compound & space group & case & experimental value & method & remark & result \\
\hline
Zr$_{2}$B & C2/m, #12 & - & - & r2SCAN & - & bare intraband plasma frequency ħω_p 2.42 eV; smallest principal Drude plasma energy ħω_p 1.79 eV; lowest plasmon energy ħω_pl 17.92 eV; −ε′/ε″ (633 nm) 0.15; solar absorptance at zero transmittance 41 %; daylight transmittance of a 10 nm film 22 % \\
TaW$_{3}$S$_{2}$Se$_{6}$ & Pmm2, #25 & - & - & OFR2 & - & DOS within ~0.4 eV of E$_{F}$ 0.321 states/eV per atom \\
Ag$_{2}$Nb$_{4}$O$_{11}$ & R3c, #161 & - & - & r2SCAN & - & static dielectric constant κ 64.4 \\
La3SnO2 & I4/mmm & neutral La interstitial, 30-atom cell & - & r2SCAN & - & maximum host-atom displacement Δr$_{max}$ 1.332 Å \\
CaRu$_{2}$O$_{6}$ & P$\bar{3}$1m, #162 & - & - & r2SCAN & - & bulk modulus B$_{0}$ 111 GPa \\
purple plague (AuAl$_{2}$) & Fm$\bar{3}$m, #225 & - & - & r2SCAN+D3(BJ) & - & DOS within ~0.2 eV of E$_{F}$ 0.291 states/eV per atom; avg. Fermi velocity v$_{F}$ 11.34 10⁵ m/s \\
Mg$_{2}$AlNb$_{6}$C$_{3}$ & Cm, #8 & - & - & WC & - & DOS within ~0.4 eV of E$_{F}$ 0.474 states/eV per atom \\
NaLi$_{2}$ZnF$_{6}$ & C2/c, #15 & - & - & r2SCAN & - & magnitude of the Li quadrupole coupling constant 0.093 MHz; position of the highest-frequency peak in the lithium NQR spectrum 0.047 MHz; EFG tensor eigenvalue V$_{zz}$ for Zn 11.5 ×10²¹ V/m²; Zn quadrupolar asymmetry parameter η$_{Q}$ 0.02; magnitude of the Zn quadrupole coupling constant 34.0 MHz; position of the highest-frequency peak in the zinc NQR spectrum 10.2 MHz \\
Li2CaGeO4 & I-42m & - & - & a hybrid's calculation of manganese's light (HSE06 ΔSCF on r2SCAN+U's structure, scaled to measurement) & - & emission energy E$_{em}$ of Mn²⁺ 2.32 eV \\
YCoIrSi$_{2}$ & I$\bar{4}$m2, #119 & - & - & r2SCAN & - & Y 4d contribution to N(E$_{F}$) in states per eV per Y atom 0.51; Co 3d contribution to N(E$_{F}$) in states per eV per Co atom 0.52; Ir 5d contribution to N(E$_{F}$) in states per eV per Ir atom 0.27; Si 3p contribution to N(E$_{F}$) in states per eV per Si atom 0.17 \\
LaAu2 & I41/amd & - & - & r2SCAN & - & ⟨q$_{Bader}$⟩(La) 1.69 e; ⟨q$_{Bader}$⟩(Au) -0.85 e \\
MoFeC & Fdd2, #43 & - & - & r2SCAN & - & formation energy from the elements 0.08 eV/atom \\
layered perovskite Na$_{2}$La$_{2}$Ti$_{3}$O$_{10}$ & - & holes in the valence band & - & HSE06 with spin–orbit coupling & - & thermoelectric power (TEP) at 600 K with doping of 1e+18 per cubic centimetre 823 uV/K; thermoelectric power (TEP) at 600 K with doping of 1e+19 per cubic centimetre 624 uV/K; thermoelectric power (TEP) at 600 K with doping of 1e+20 per cubic centimetre 426 uV/K; thermoelectric power (TEP) at 600 K with doping of 1e+21 per cubic centimetre 231 uV/K \\
Zr$_{3}$TaCr$_{8}$ & R3m, #160 & - & - & r2SCAN & - & atomic volume 14.6 Å³/atom \\
ScPd$_{5}$Zn$_{4}$ & P4/mmm, #123 & - & - & r2SCAN & - & interband contribution to ε$_{2}$ at 3 eV 7.9; interband contribution to ε$_{2}$ at 5 eV 7.3 \\
NaDyPd$_{6}$O$_{8}$ & Pm$\bar{3}$, #200 & - & - & HSE06 & 4f levels left out & calculated energy band gap 0.47 eV \\
Na$_{2}$BaFeV$_{2}$O$_{8}$ & C2/m, #12 & - & - & r2SCAN+U shifted to the HSE06 gap & - & refractive index (589 nm, 27° from c) 2.10; refractive index at 589 nm for light polarized along b 2.10; refractive index for 589 nm light polarised at an angle of 27° to the a-axis 2.17 \\
KGdTe$_{2}$ & R$\bar{3}$m, #166 & uniaxial strain ε = +1.6% along [0001] & - & PBEsol & without LO-TO splitting & highest phonon wavenumber at q = 0 (without LO–TO splitting) 146 cm^-1 \\
ordered Mg$_{0.25}$Cd$_{0.75}$Se$_{0.25}$Te$_{0.75}$ & Amm2, #38 & - & - & PBEsol & - & formation energy from the elements -0.53 eV/atom \\
K$_{2}$BaHg$_{2}$Se$_{4}$ & C2/m, #12 & - & - & r2SCAN+rVV10 & - & electron effective mass for density of states calculations 0.22 mₑ; N$_{c}$ at room temperature 2.5e+18 cm⁻³; energy separation to the next conduction band 0.66 eV; m$_{h}$* 1.1 mₑ; hole DOS mass m$_{dh}$ 3.3 mₑ; 300 K effective density of valence-band states N$_{V}$ 1.5e+20 cm⁻³ \\
Zr$_{2}$TaAlB$_{8}$ & P6/mmm, #191 & - & - & r2SCAN & - & electronic density of states N(E$_{F}$) with SO coupling 0.18 per eV per atom; binding energy per atom relative to free atoms (SOC included) 6.68 eV/atom \\
ordered ZnTe$_{0.5}$S$_{0.5}$ & Cm, #8 & - & ZnTe0.5S0.5 (alloy): band gap = 2.36 eV & GW (G0W0@r2SCAN) & - & calculated lowest direct bandgap 2.39 eV; VBM quasiparticle weight Z 0.79; quasiparticle renormalization factor Z at the CBM 0.81; calculated electronic band gap E$_{g}$ with SOC included 2.29 eV; calculated direct band gap with SOC 2.29 eV \\
La$_{4}$Si$_{2}$O$_{7}$S$_{3}$ & I4$_{1}$/amd, #141 & F substitutional on O, most favourable growth environment for this defect, position 32i, (x, y, z) = (0.12, 0.11, 0.04) & - & r2SCAN with HSE06 band edges & - & formation energy in the +1 charge state with the Fermi level at the valence band maximum -1.02 eV; formation energy in the -1 charge state with the Fermi level at the valence band maximum 5.01 eV \\
Mg$_{5}$Ga$_{2}$ & C2/c, #15 & (001) face, thickness t = 9.1 Å & - & r2SCAN & - & DOS within ~0.2 eV of E$_{F}$ 0.329 states/eV per atom \\